[SCAN] V2MnO4 (Fd-3m, cubic): cell parameter a = 8.462 angstrom [experiment: a = 8.522 Å (cubic spinel, 298 K)]
[r2SCAN] In4AuRh (P4/mmm, tetragonal), (001) slab, 2 In termination above Rh and, on the other side, Au termination above 2 In: average surface energy of the two slab faces = 0.90 J/m², directionally averaged mean tensile surface stress f = 0.2 N/m
[r²SCAN with HSE06 band edges] interface between CoSi2 and Si(110), with Pt segregated at the interface (remark: this method failed its lab check): n-type barrier height = 0.60 eV, p-type barrier height = 0.52 eV
[r2SCAN] NbSc2Ge2 (P4/mbm, tetragonal): EFG Vzz (Sc) = -0.56 ×10²¹ V/m², (Vxx − Vyy)/Vzz at the Sc site = 0.07, magnitude of the Sc quadrupole coupling constant = 3.00 MHz, frequency of the uppermost Sc NQR line = 0.643 MHz, EFG Vzz (Nb) = 7.58 ×10²¹ V/m², (Vxx − Vyy)/Vzz at the Nb site = 0.00
[r²SCAN with HSE06 band edges] AlIn3P4 (P-43m, cubic), Si_Al, under the most favorable growth conditions for the defect: ΔEf(q = +1) with the Fermi energy at the VBM = -0.86 eV, ΔEf(q = 0) with the Fermi energy at the VBM = 1.13 eV, ΔEf(q = -1) with the Fermi energy at the VBM = 3.72 eV
[r2SCAN] Ga2Nb (Pnma, orthorhombic): bare Drude plasma energy = 2.79 eV, lowest principal unscreened plasma frequency = 2.38 eV, lowest plasmon energy ħω_pl = 16.96 eV, total solar absorptance of an opaque surface = 48 %, visible light transmission (VLT) through a 10 nm film = 19 %, width of the photon-energy range with hyperbolic dispersion = 0.00 eV
[r²SCAN with HSE06 band edges] beta-HfMo2O8 (C2/c), C on O's site, site 8f at 0.15 0.16 0.94 (remark: further charges may be stable): E_ZPL (hole capture, initial charge +3) = 2.26 eV, relaxation energy for hole capture in charge state +3 = 1.19 eV, emission maximum assuming radiative hole capture by a center of charge +3 = 1.08 eV, photoluminescence linewidth at 300 K for recombination of a valence-band hole with the defect in charge state +3 = 0.80 eV
[r²SCAN+rVV10] La6Se5S (C2/m): ε″ (interband, 3 eV) = 1.9, ε″ (interband, 5 eV) = 7.0
[r2SCAN] Ba2Pd5Pt5 (Pmmm): free-carrier plasma frequency = 4.18 eV, Fermi velocity vF (rms) = 4.42 ×10⁵ m/s, resistivity–mean free path product (ρλ) = 13.1 ×10⁻¹⁶ Ω m², min. plasma freq. = 3.53 eV, max. plasma freq. = 4.67 eV, ρλ product along the best axis = 9.40 ×10⁻¹⁶ Ω m²
[revPBE] α-SnS (Pnma): formation enthalpy = -0.4 eV per atom [experiment: formation enthalpy -100 kJ/mol, or -0.5182 eV/atom (298 K)]
[HSE06 with spin-orbit coupling] SrLaCuS3 (Pnma): calculated band gap Eg = 2.0 eV [experiment: SrLaCuS3 (alloy, Pnma): band gap 1.86 eV (diffuse reflectance)]
[HSE12s] PbCoIrMn (F-43m, cubic): mean density of states in a window of roughly ±0.2 eV centred on EF = 0.363 states/eV per atom, spin polarisation near the Fermi level = -6.96 %, shear modulus (VRH average) = 47.54 GPa, E_VRH = 127.0 GPa, C11 = 161.6 GPa, C12 = 112.6 GPa